At the GGA-PBE level, LiMg₂Pt (space group Fm3̄m, cubic) (+2% (111) biaxial strain) shows a density of states N(E) averaged over approximately E_F ± 0.2 eV of 0.372 states/eV per atom, a Fermi velocity averaged over the Fermi surface of 8.113 10⁵ m/s, an E(ε) − E(0) of 6.450 meV per atom and an average in-plane stress (tensile positive) of 3.063 GPa.
According to GGA-PBEsol, CoCuAl₃ (space group P3m1, trigonal) has a lowest optical-branch frequency at the BZ center (negative for an imaginary mode) of 182.8 cm^-1, a phonon-limited basal-plane resistivity at 300 K of 5.766 μΩ·cm, an e-ph resistivity at 300 K (I ∥ c) of 9.325 μΩ·cm, a λ_e-ph of 0.134 and an electron mean free path (EMFP) at 300 K of 25.25 nm.
At the the learned potential PET-OMATPES, at its own relaxed structure and not DFT's level, Co₂FeSbO₆ (space group R3, rhombohedral) shows a mean atomic volume of the MLFF-optimized structure of 10.58 Å³/atom, a ML-potential energy of formation for structures optimised with the same potential of -1.405 eV per atom and a formation energy with respect to competing phases, with relaxations and energies from the same ML interatomic potential of 29 meV per atom.
According to rVV10, an isolated sheet of GeGaSbTe₄ has a density of states N(E) averaged over approximately E_F ± 0.2 eV of 0.669 states/eV per atom.
According to GGA-PBEsol, Heusler ScNi₂In (remark: without LO-TO splitting) has a highest optical phonon frequency at Γ of 247 cm^-1.
According to LDA, hcp Cd (remark: without LO-TO splitting) has a highest optical phonon frequency at Γ of 125 cm^-1.
At the HSE level, HgAsO₃ (space group P3̄1m, trigonal) shows a calculated energy gap of 2.58 eV.
At the HSE level, B₂O₃-I shows a calculated direct band gap of 8.72 eV.
At the GGA-PBEsol level, wurtzite BP (external pressure of 1.5 GPa) shows a lowest optical-branch frequency at the BZ center (negative for an imaginary mode) of 209.0 cm^-1, a lattice thermal conductivity at 300 K, averaged over x, y and z of 462.0 W/(m K), a basal-plane (⊥ c) lattice thermal conductivity at T = 300 K of 495.0 W/(m K), a κ_L along the c axis at 300 K of 395.9 W/(m K) and an average κ_L at 300 K (isotopically pure) of 506.5 W/(m K). Measurements on BP (F-43m) at ambient pressure find a thermal conductivity of 350 W/(m K) (300 K). Measurements on BP (zincblende, F-43m) at ambient pressure find a thermal conductivity of 460 W/(m K).
According to r²SCAN+rVV10, Ba₂(C₂O₄)F₂ (space group C2/m, monoclinic) has a total magnetic moment per atom of 0.00 μB per atom.
At the isotropic Eliashberg theory in PBEsol level, LiRh₂Ge (space group Fm3̄m, cubic) shows a superconducting T_c within the isotropic approximation to Eliashberg theory of 0.0 K.
According to HSE, K₂VF₇ (space group Cmme, orthorhombic) has a calculated direct band gap of 3.58 eV.
According to r²SCAN+rVV10, Cs₃HgBr₅ (space group I4/mcm, tetragonal) has a cell volume per atom of 39.0 Å³/atom. Measurements on Cs3HgBr5 (Pnma) find a volume of 40.47 Å³/atom (diffraction).
At the r²SCAN+D4 level, GaAl₂Se₃Br₂ (space group P3̄m1, trigonal) shows a formation energy per atom of -1.01 eV per atom.
At the r²SCAN+rVV10 with independent particles and HSE06's gap level, Li₂BaS₂ (space group I4/mmm, tetragonal) shows an ε_∞ (IPA) of 4.61, a constringence of 18.0, a polarization-dependent absorption edge shift of 0.54 eV, a photovoltaic efficiency limit for an absorber thickness of 500 nm of 2.3 % and an α at λ = 589 nm of 0.00 per μm.
According to HSE, TlGe₂I₅ (space group I4/mcm, tetragonal) has a calculated direct band gap of 1.83 eV.
At the r²SCANh level, CsTaN₂ (space group I4̄2d, tetragonal) shows a calculated direct band gap of 3.27 eV and a ρ of 6.70 g cm⁻³. When CsTaN2 (Fd-3m) is measured, the band gap is 2.2 eV (powder, diffuse reflectance).
According to GGA-PBEsol, the (111) surface of Li2O (space group Fm-3m) (21.4 Å film) (remark: doubtful: it includes the strain energy of another functional's geometry) has a surface energy per unit area of 0.63 J/m².
According to r²SCAN, ThSbN (space group I4/mmm) has a cell volume per atom of 23.6 Å³/atom.
According to r²SCAN, B1 MgS (+3% strain along [001], no Poisson relaxation) has a calculated E_g^dir of 4.339 eV.
According to GGA-PBEsol, ordered Mg₀.₅Zn₀.₅O (space group C2/m, monoclinic) (+3% (001) biaxial strain) has a longest Mg bond length in the first coordination shell of 2.174 Å and a strain perpendicular to the (001) plane of -2.203 %.
At the r²SCAN level, CsRuHgAs (space group P4/nmm) shows a cell volume per atom of 28.6 Å³/atom.
At the PBE+D3(BJ) level, an isolated sheet of InS (space group P6₃/mmc, hexagonal) (N = 2 layers) shows a cleavage energy of 0.30 J/m².
At the DD-r²SCANH with spin-orbit coupling level, Cd₃TeO₆ (space group R3, rhombohedral) shows an excess of the smallest direct bandgap over the fundamental bandgap at the DD-r2SCANH level of 0.05 eV.